Within r2SCAN+rVV10 shifted to the HSE06 gap, Sr3TaP3O in Pnma is found to have a calculated onset above band gap of 0.17 eV, an onset of direct absorption at 10 per μm of 2.45 eV, a direct absorption at 589 nm of 0.31 per μm and an efficiency of an ideal solar cell 0.5 μm thick by direct absorption of 18.0 %.

Within r²SCAN, the (10-10) surface of yttrium ruthenium indium germanide Y3RuIn3Ge2 in P-62m (18.8 Å film) is found to have a surface energy of 1.2 J/m2.

Within r2SCAN with HSE06 band edges, a vacant Y site in yttrium scandium oxide YSc3O6 in Ia-3 is found to have an emission width at 300 K (electron capture at charge -2) of 0.69 eV.

Within r2SCAN+rVV10, MoSe3SBr in P-1 is found to have an electron density of states mass of 1.4 m_e, an effective density of conduction states at 300 K of 4.3e+19 per cm³, a distance to the next conduction band of 0.47 eV, a hole mass of 1.8 m_e, a hole density of states mass of 2.1 m_e and an effective density of valence states at 300 K of 7.7e+19 per cm³.

BaMo2(P2O7)2 in C2/c was studied in r2SCAN+U, where its shear modulus equals 43.3 GPa, its Young's modulus equals 105 GPa, its Poisson ratio equals 0.22, its density equals 4.03 g/cm³, its hydrostatic bulk modulus equals 58.3 GPa and its universal anisotropy index equals 1.3.

the iron nickel arsenide FeNi14As in P4/mmm was studied in r²SCAN, where its field gradient Vzz (Fe) equals -1.42 ×10²¹ V/m², its field gradient's asymmetry (Fe) equals 0.00, its field gradient Vzz (As) equals -0.51 ×10²¹ V/m², its field gradient's asymmetry (As) equals 0.00, its quadrupole coupling size (As) equals 3.81 MHz and its highest NQR line (As) equals 1.91 MHz.

Within HSE06 + SOC, In0.5Ga0.5P/In0.1875Ga0.8125As0.3125P0.6875 on AlAs(110) is found to have an electron barrier from the first layer into the second of -0.054 eV, a hole barrier from the first layer into the second of -0.227 eV, a calculated first layer's gap of 1.923 eV and a calculated second layer's gap of 1.641 eV.

La3Rh4In7 in C2/m was studied in r²SCAN, where its states at the Fermi level equals 0.50 per eV per atom.

Within r2SCAN + SOC, holes in cesium hexafluorohafnate (Cs2HfF6) in P-3m1 (remark: The holes are so heavy that they may hop rather than move in bands, which the calculation assumes) is found to have a Seebeck coefficient at 900 K (doping 1e+18 per cm³) of 952 μV/K, a Seebeck coefficient at 900 K (doping 1e+19 per cm³) of 754 μV/K, a Seebeck coefficient at 900 K (doping 1e+20 per cm³) of 555 μV/K and a Seebeck coefficient at 900 K (doping 1e+21 per cm³) of 357 μV/K.

ordered Mg0.5Hg0.25Zn0.25Te in R3m was studied in HLE17, where its hole mass (harmonic mean over directions) equals 0.313 m_e.

CsSnF5 in P4/mmm was studied in r²SCAN, where its calculated least direct gap with spin-orbit coupling equals 5.66 eV.

Within r²SCAN, the zirconium aluminum antimonide Zr5Al2Sb in I4/mcm is found to have a states at the Fermi level per eV per atom of its element (Zr 4d) of 1.32, a states at the Fermi level per eV per atom of its element (Al 3p) of 0.30, a states at the Fermi level per eV per atom of its element (Sb 5s) of 0.013 and a states at the Fermi level per eV per atom of its element (Sb 5p) of 0.077.

the cesium calcium chloride Cs2CaCl4 in I4/mmm was studied in a hybrid's calculation of manganese's light (HSE06 ΔSCF on r2SCAN+U's structure, scaled to measurement), where its energy of Mn²⁺'s emission equals 2.13 eV.

Zn4TeSe3 in R3m was studied in r2SCAN+rVV10 with HSE06 band edges (remark: only lower bounds), where its p type limit above valence band equals -0.87 eV and its n type limit below conduction band equals -0.10 eV.

The (101) surface of trimanganese silicide (Mn3Si) in I-4 was studied in r²SCAN, where its surface energy equals 1.7 J/m2.

Within HSEsol, pseudobrookite-type magnesium dititanate is found to have a formation energy of -3.2 eV/atom. In experiments on it, the formation enthalpy is -2509.3 kJ/mol (298 K, solution calorimetry).

Cs2PuO2F4 in C2/m was studied in r²SCAN, where its net magnetic moment equals 0.2 μB/atom.

Cu on In's site in CuInZrSe3 in Cmcm (in the growth that favours it most) was studied in r2SCAN with HSE06 band edges, where its formation energy with Fermi level in mid gap equals 0.26 eV.

Zr8Co2IrCu intermetallic in C222 was studied in r²SCAN, where its mean Bader basin volume (Zr) equals 18.3 Å³, its mean Bader basin volume (Co) equals 19.4 Å³, its mean Bader basin volume (Ir) equals 25.4 Å³ and its mean Bader basin volume (Cu) equals 19.3 Å³.

Within r²SCAN, the calcium palladium germanide CaPd2Ge in Cmcm is found to have an absorption of a small sphere in water (400 to 700 nm) of 26 μm²/μm³ and an absorption of a small sphere in water (700 to 1350 nm) of 5.7 μm²/μm³.

Within r²SCAN, Fe3Ni8 intermetallic in C2/m is found to have an elastic constant (C11) of 336 GPa, an elastic constant (C12) of 175 GPa, an elastic constant (C13) of 113 GPa, an elastic constant (C22) of 282 GPa, an elastic constant (C23) of 174 GPa and an elastic constant (C33) of 328 GPa.

Within r²SCAN, the barium magnesium indium germanide Ba2Mg4InGe3 in P-4m2 is found to have an interband ε2 (3 eV) of 19 and an interband ε2 (5 eV) of 5.5.

BaAl2GeSi in P3m1 was studied in r²SCAN, where its colour CIELAB (L*) equals 71, its colour CIELAB (a*) equals 0.00, its colour CIELAB (b*) equals -8 and its colour CIELAB (C*) equals 8.

Within r²SCAN, zinc nitride fluoride (Zn2NF) in I-42d is found to have a calculated least direct gap of 1.37 eV.